r2SCAN+U predicts that tetragonal Cr$_3$Na$_2$Si$_2$O$_8$ in I4 has a total magnetic moment per atom of 0.27 μB per atom.

HSEsol gives B2 RbBr a theoretical bandgap of 5.24 eV. In experiments on RbBr (rocksalt, Fm-3m), the band gap is 7.4 eV.

DFT (r2SCAN) gives GeSiP2 in R3m a V/N of 22.2 A^3/atom.

DFT (r2SCAN) gives trigonal MnHfAs$_2$ in P-3m1 (remark: the magnetic order is undecided) a maximum local moment m$_{max}$ of 3.98 μB, a μ$_{0M}$ of 0.65 T, a Fermi-level spin polarization magnitude of 3 % and an energetic preference for ferromagnetism over the lowest-lying alternative ordering of 2 meV per magnetic atom.

DFT (r2SCAN) gives SrB3PO8 in P212121 a V/N of 10.0 A^3/atom.

DFT (PBE) predicts that rhombohedral Tm$_2$Ca$_3$S$_5$ in R-3m (remark: 4f moments left out) has a total magnetic moment per atom of 0.00 μB per atom.

DFT (r2SCAN) gives Rh2CoSn in I4/mmm a maximum local moment m$_{max}$ of 2.13 μB, a μ$_{0M}$ of 0.55 T, a Fermi-level spin polarization magnitude of 21 % and an energetic preference for ferromagnetism over the lowest-lying alternative ordering of 56 meV per magnetic atom. Experimentally, it has a saturation moment per atom of 0.61 μB.

HSE06@PBE gives famatinite-type Ga$_3$InP$_4$ a theoretical bandgap of 2.20 eV.

PBE0 gives Mg2SSe in P-4m2 (+1.6% uniaxial strain along [001]) a theoretical min. direct gap of 4.482 eV.

r2SCAN+rVV10 gives KNa2SbS4 in I-42m a theoretical bandgap of 2.43 eV.

PET-OMAD-S (machine-learned potential) gives rhombohedral ZnCdSe$_2$ in R3m (same cell size and shape as MgZnSe$_2$) a softest optical mode frequency at q = 0 (negative if unstable) of 36.31 1/cm.

DFT (PBE) predicts that homoepitaxial growth of Pd on Pd(100) strained by −2%, at 505 K and a flux of 0.5 ML s⁻¹ has an on-terrace diffusion activation energy E$_a$ of 0.703 eV.

DFT (r2SCAN) predicts that cubic Zr$_3$Mg in Pm-3m has a crystal density of 5.51 g cm⁻³, a cohesive energy (E$_{coh}$) of 4.65 eV per atom and an electronic density of states at the Fermi level N(E$_F$) of 0.96 per eV per atom.

r2SCAN+D4 gives monoclinic PtS$_2$ in C2/m a crystal density of 7.55 g cm⁻³, an E$_{compound}$ − E$_{competing}$ phases of 114 meV atom⁻¹ and an electronic density of states at the Fermi level N(E$_F$) of 0.01 per eV per atom. Experiment gives PtS2 (hexagonal, P-3m1) a density of 7.85 g/cm³ (298 K).

r2SCAN+rVV10 predicts that rhombohedral HgK$_4$P$_2$ in R-3m has a theoretical direct band gap of 1.36 eV.

DFT (PBE) gives the (311) face of cubic CeTe in Fm-3m an E$_{surf}$ of 0.72 J/m2.